Compound  Symmetry  System  measured  Functional  Remark  Result
Sn4IrRh3Ba2  P-4m2  -  -  r²SCAN  -  mean atoms-in-molecules (AIM) charge on Ba 1.27 e; mean atoms-in-molecules (AIM) charge on Rh -0.90 e; mean atoms-in-molecules (AIM) charge on Ir -1.06 e; mean atoms-in-molecules (AIM) charge on Sn 0.30 e
Al  Fm-3m  -  electron–phonon coupling constant 0.42 (fcc, proximity tunnelling spectroscopy)  linear response in r2SCAN  -  λ_ep 0.38
NbOsRbO6  Cm  -  -  r²SCAN  -  modulus of the Os atomic spin moment with SO coupling 0.56 Bohr magnetons; total spin magnetic moment with spin-orbit coupling 0.12 μB per formula unit
FeRh4AgGa2  P4/mmm  -  -  DFT-LDA  doubtful: it includes the strain energy of another functional's geometry  ΔH_f -0.29 eV per atom
Al3Fe3Tc2  Immm  -  -  r²SCAN  -  net magnetic moment μ 0.00 Bohr magnetons per atom
4H-silicon carbide  -  Al substitutional on Si adjacent to a Ge substitutional on Si (Al_Si–Ge_Si)  -  HSE  shallow levels aren't counted  highest stable charge state q_max 0 e; lowest stable q -1 e
hexagonal CsCdCl3  P63/mmc  -  volume 29.21 Å³/atom (diffraction)  r2SCAN+rVV10  -  volume per atom 28.9 A^3/atom
AgZr2  I4/mmm  -  -  r²SCAN  -  second-order elastic constant C11 165 GPa; second-order elastic constant C12 59.0 GPa; second-order elastic constant C13 96.3 GPa; second-order elastic constant C33 136 GPa; second-order elastic constant C44 65.0 GPa; second-order elastic constant C66 32.9 GPa
NiPtFeCo  P4mm  -  -  MACE-MPA-0 (machine-learned potential)  without LO-TO splitting  ω_max(Γ) 216 cm⁻¹
GaInS3  P61  -  -  r²SCAN  -  c_v at 298 K 0.400 J g⁻¹ K⁻¹
CuFeTi2  Fm-3m  -  -  r²SCAN  -  ΔH_f -0.13 eV per atom
film of cubic Cs(100) on orthorhombic PdGe(101)  -  -  -  r2SCAN+rVV10  -  interfacial work of separation 1.19 J/m^2; shortest film–substrate distance 3.34 Å; contact potential difference V_CPD -2.84 eV
Mn3GeC  I4/mcm  -  -  r²SCAN  -  Im ε_inter at ħω = 0.5 eV 48; Im ε_inter at ħω = 0.75 eV 40; Im ε_inter at ħω = 1 eV 37; Im ε_inter at ħω = 1.25 eV 37; Im ε_inter at ħω = 1.5 eV 29; Im ε_inter at ħω = 2 eV 22
Zr2At3Br3  P-62m  -  -  r2SCAN+rVV10  -  ΔH_f -1.20 eV per atom
Pd4PtAg4  I4/mmm  -2% uniaxial strain along [001]  -  PET-OMat-S (machine-learned potential)  -  lowest ω_opt(Γ) (< 0 if imaginary) 92.28 cm⁻¹
TiPtPb  F-43m  -  -  AM05  -  arithmetic mean of the Voigt and Reuss shear moduli 47.00 GPa; E_VRH 126.6 GPa; C11 192.1 GPa; C12 111.3 GPa; C44 52.00 GPa
BaGeTeO6  P312  -  -  r²SCAN  -  n_o 1.839; refractive index for light polarized along the c axis 1.725
MgCa2PoO6  P21/c  -  -  r2SCAN with spin–orbit coupling  -  valence-band spin splitting Δ_v 0.00 meV; VB spin-splitting coefficient α 0.00 eV Å; conduction-band spin splitting 0.00 meV; conduction-band spin-splitting coefficient α 0.00 eV Å
Tl2SmErSe4  P2/m  -  -  r2SCAN+rVV10  -  ⟨V_Bader⟩(Tl) 30.5 Å³; ⟨V_Bader⟩(Sm) 18.5 Å³; ⟨V_Bader⟩(Er) 15.8 Å³; ⟨V_Bader⟩(Se) 33.6 Å³
Pd2Sr8P  C2/m  -  -  r2SCAN+rVV10  -  P-site V_zz 2.74 ×10²¹ V/m²; EFG asymmetry (P) 0.35
HfGaN2  P3m1  -  -  r2SCAN+rVV10  -  elastic shear modulus 68 GPa; modulus of elasticity 183 GPa
Ni3Ta  P21/m  -  -  r²SCAN  -  DOS at E_F with SOC 0.42 per eV per atom; atomisation energy per atom including spin-orbit effects 5.65 eV per atom
TiCaTlBr6  C2/c  -  -  r2SCAN+U+rVV10  -  conduction-band effective mass 5.40 mₑ
cadmium cyanamide (CdCN2)  R-3m  -  -  PET-MAD-S 1.6 (machine-learned potential)  -  ΔH_f -0.07 eV per atom
tetradymite (Bi2Te2S)  -  -  -  r2SCAN+rVV10  -  c_v at 298 K 0.173 J g⁻¹ K⁻¹
FeCrIrO6  P-31c  at 600 K  -  r2SCAN+U  -  cubic anharmonicity of the forces at classical thermal amplitudes as a percentage of the harmonic term 22; percentage contribution of four-phonon processes to the scattering of heat-carrying phonons 6; Wigner coherence term as a percentage of total κ_L 16
Sc3CaSe4  Cmmm  -  -  r²SCAN  -  real part of the relative permittivity at 633 nm -1.1; imaginary relative permittivity (2nk) at 633 nm 1.8
CaNiAl3  Pnma  -  -  r²SCAN  -  wavelength of the dip in reflectivity 530 nm; R at the reflectance dip 51 %
FeSi2O6  C2/c  -  -  r2SCAN+U+rVV10 shifted to the HSE06 gap  -  photon energy at which the direct absorption coefficient reaches 1 μm⁻¹ 2.89 eV; calculated excess of the optical onset over the energy gap 0.13 eV; photon energy at which the direct absorption coefficient reaches 10 μm⁻¹ 3.27 eV; direct absorption coefficient at 589 nm 0.00 per μm; limiting efficiency of a 0.5-micrometre-thick solar cell based on the direct absorption spectrum 4.4 %
InNb4Ta3  P4/mmm  -  -  r²SCAN  -  In NQCC (absolute value) 11.2 MHz; highest ν_NQR(In) 1.87 MHz
hexagonal Ti(10-11) contact to hexagonal MoS2(0001)  -  -  Ti on MoS2: Schottky barrier for electrons 0.05 eV (exfoliated flake, low-temperature transistor I-V)  r2SCAN+rVV10 with HSE06 band edges  this method failed a lab check: a barrier's change between two metals on one substrate  Schottky barrier Φ_n 0.71 eV; Schottky barrier Φ_p 0.73 eV
GaCo4Ti5  P4/mmm  -  -  r²SCAN  -  volume per atom 13.8 A^3/atom